## sodium potassium zirconium selenide (NaK3ZrSe4) (space group P-43m)
PET-OMat-S+D3(BJ) (machine-learned potential) results
wavenumber of the lowest-lying optical phonon at the Brillouin zone centre (negative if imaginary): 36.46 1/cm

## titanium gallium germanide (Ti5GaGe3) (space group P63/mcm)
r2SCAN meta-GGA results
titanium 3d occupation number per atom: 3.0
EF-referenced center of mass of the occupied Ti 3d partial DOS: -1.56 eV
germanium 4s occupation number per atom: 1.4
EF-referenced center of mass of the occupied Ge 4s partial DOS: -8.94 eV
germanium 4p occupation number per atom: 3.1
EF-referenced center of mass of the occupied Ge 4p partial DOS: -2.99 eV

## Ti3Si4C7 (space group R3m), -1% biaxial strain in the (10-10) plane
r2SCAN meta-GGA results
wavenumber of the lowest-lying optical phonon at the Brillouin zone centre (negative if imaginary): 45.80 1/cm
one-third of the trace of the high-frequency dielectric tensor: 11.05
direction-averaged n(0): 3.324

## sodium gallium vanadium oxide (Na3GaV2O4) (space group C2/m)
r2SCAN meta-GGA results
volume: 12.4 Å³/atom

## SiHTe (space group C2/m)
HSE06 hybrid DFT results
calculated energy gap: 2.54 eV

## AgRe8Te8Se8Cl31 (space group P1)
HSE06+D3 results
volume: 26.4 Å³/atom

## (NH4)2(HSO4)(H2PO4) (space group P21)
r2SCAN+rVV10 results
rigidity modulus: 11 GPa
tensile modulus: 29 GPa

## calcium gold silver germanide (CaAuAgGe2) (space group I-4m2), with the lattice vectors of CaAuCuGe2
optB88-vdW results
density of electronic states g(E) within roughly 0.2 eV on either side of the Fermi level: 0.269 states/eV per atom

## calcium titanium oxide (CaTiO3) (space group R-3)
revTPSS results
remark: doubtful: it includes the strain energy of another functional's geometry
formation energy from the elements: -3.13 eV atom⁻¹
experiment: CaTiO3 (Pnma): formation enthalpy = -1660.6 kJ/mol, or -3.4422 eV/atom (298 K)

## Sr (space group Im-3m)
r2SCAN meta-GGA results
remark: metallic, and in good metals electrons carry most of the heat
ratio of bulk to shear moduli (K/G): 2.65
speed of longitudinal sound waves: 2.63 km/s
transverse wave speed cT: 1.31 km/s
Debye-averaged speed of sound: 1.47 km/s
TD: 115 K
glass limit of κ_lat: 0.20 W/(m K)
experiment: Sr (Fm-3m): longitudinal speed of sound = 2.7 km/s, transverse speed of sound = 1520 m/s, Debye temperature = 147 K (0 K, calorimetric)

## zinc indium chromium sulfide (Zn2InCrS5) (space group Pc)
r2SCAN+rVV10 results
volume: 20.7 Å³/atom

## rubidium promethium thulium selenide (Rb3Pm2TmSe6) (space group C2/m)
r2SCAN+rVV10 results
remark: 4f levels left out
distance to the convex hull: 4 meV/atom
density ρ: 5.33 g/cc

## rubidium neptunium molybdenum oxide (RbNpMoO6) (space group C2/m)
HSE06 hybrid DFT results
calculated smallest direct band-gap energy Eg,dir: 0.32 eV

## InBPAs (space group P3m1)
DFT-LDA results
volume: 18.6 Å³/atom

## C14 Laves phase HoTc2
r2SCAN meta-GGA results
Ho 5d projected DOS at the Fermi level (states/eV per Ho atom): 0.48
Tc 4d projected DOS at the Fermi level (states/eV per Tc atom): 1.30

## SrSnSiO5 (space group C2/c), 600 K
r2SCAN meta-GGA results
lattice heat conductivity: 1.7 W/(m K)
lattice thermal conductivity κ_pure of isotopically pure material: 1.7 W/(m K)
lattice thermal conductivity including grain-boundary scattering (100 nm grains): 1.5 W/(m K)
lattice heat diffusivity: 0.57 mm²/s
volumetric heat capacity at constant volume: 2.88 MJ/(m³ K)
heat-capacity-weighted anharmonic phonon linewidth as a percentage of frequency: 6.5

## iron nickel silicide (FeNi9Si2) (space group P4/mmm)
r2SCAN meta-GGA results
magnetic moment: 0.52 μ_B/atom

## Zr4SnC2Sb (space group P-6m2), pressurized to 3 GPa
MS-B86bl results
density of electronic states g(E) within roughly 0.2 eV on either side of the Fermi level: 0.450 states/eV per atom

## TiCrRu6 intermetallic (space group P4/mmm)
r2SCAN meta-GGA results
volume: 13.6 Å³/atom

## D022-TiGa3 (space group I4/mmm)
r2SCAN meta-GGA results
absorptive part of the interband relative permittivity at 3 eV: 24
absorptive part of the interband relative permittivity at 5 eV: 14

## CaMg3Zn4 intermetallic (space group Pmma)
r2SCAN meta-GGA results
bare plasma frequency ωpl: 5.68 eV
√⟨v_F²⟩: 7.82 ×10⁵ m/s
ρλ: 12.6 ×10⁻¹⁶ Ω m²
smallest principal plasma frequency: 5.35 eV
plasma frequency along the direction where it is highest: 5.96 eV
resistivity–mean free path product along the best axis: 12.0 ×10⁻¹⁶ Ω m²

## zirconium copper oxide (Zr6CuO) (space group P-1)
r2SCAN meta-GGA results
calculated energy gap: 0.00 eV

## 4H-SiC (space group P63mc), B–S complex (B_C–S_C)
r2SCAN meta-GGA results
E(d = 4.35 Å) − E(nearest pair) for q = +1 (lowest found): 0.30 eV
E(d = 4.36 Å) − E(nearest pair) for q = +1 (lowest found): 0.28 eV

## gallium iridium chloride (GaIrCl6) (space group C2)
r2SCAN+rVV10 results
chlorine 3p band centre (filled states only, valence band top at zero): -3.33 eV